* BaY₂S₄ (space group #62), (0 0 1) surface plane, S termination above BaS, from the bulk band edges: HSE06 hybrid DFT conduction band minimum below the vacuum level 3.51 eV
* Pd5InP (space group P4/mmm): r2SCAN meta-GGA ΔEf -0.60 eV per atom
* Ba₃Ce₂ThAs₆ (space group #12): r²SCAN+rVV10 principal component of the electric field gradient at the thorium site 9.60 ×10²¹ V/m², electric field gradient asymmetry η at the thorium nucleus 0.01, absolute value of eQV_zz/h at the thorium nucleus 722 MHz, highest Th NQR frequency 216 MHz
* Cu₅AuAgIn₅ (space group #8): DFT (PBEsol) near-Fermi-level density of states (DOS, window half-width ≈ 0.4 eV) 0.274 states/eV per atom
* Sn₂NiF₆ (space group #147), ↑↓↑↓ spin stacking of (101̄0) planes: B3LYP calculated bandgap energy 4.78 eV
* C₉H₉ClO₃ (space group #4), at 0.5 GPa: r²SCAN+D3(BJ) atomic volume 9.5 Å³ per atom [experiment: C9H9ClO3 (P21) at ambient pressure: volume 10.29 Å³/atom (122 K, diffraction)]
* BaCdAsF (space group #129): HSE06+SOC S (undoped, τ ∝ 1/DOS, 900 K) -765 uV/K
* CsRuIO₆ (space group #149): HSE06 hybrid DFT calculated min. direct gap 2.04 eV